Simulation summary

Experiment gives CaSnO3 (R-3) a band gap of 4.4 eV (powder, optical absorption). When CaSnO3 (space group R-3) is calculated with HSEsol, the calculated band-gap energy is 4.9 eV.
When CaCd3 (space group Pm-3m) is calculated with HSEsol, the calculated band-gap energy is 0.0 eV.